Computed values

CsTcF6 (R-3m); r2SCAN; energy above hull 0.0 meV/atom; cohesive energy 4.15 eV/atom; density 3.86 g/cm³
orthorhombic Mn4Co2Po (Cmcm); r2SCAN with spin-orbit coupling in second variation; orbital moment of the most magnetic atom in r2SCAN 0.040 μB
fluorite cadmium difluoride (Fm-3m), uniaxial strain ∥ [111]: -2.25%; GW (G0W0@HSE06); calculated smallest direct gap 7.164 eV; vs experimental value: unstrained CdF2 (Fm-3m): smallest direct gap 8.7 eV
Ni4V2O9 (P-3c1), (10-14) surface; r2SCAN+U; surface energy 1.0 J/m2
orthorhombic CdBeTe2 (Pmn21); r2SCAN+rVV10; energy above hull 39 meV/atom; cohesive energy 3.01 eV/atom; density 5.61 g/cm³; formation energy with spin-orbit coupling -0.441 eV/atom
triclinic CuFe2Nb3O12 (P-1); r2SCAN+U; calculated least direct gap 1.18 eV
SrY12Ni6 (Im-3); r2SCAN; reflectance (450 nm) 55 %; reflectance (550 nm) 55 %; reflectance (633 nm) 57 %; reflectance (650 nm) 55 %
Cs2MoI3Br3 (P-3m1), +2% biaxial strain in the (0001) plane, other dimensions held; HSEsol; largest spin moment on one atom 1.791 μB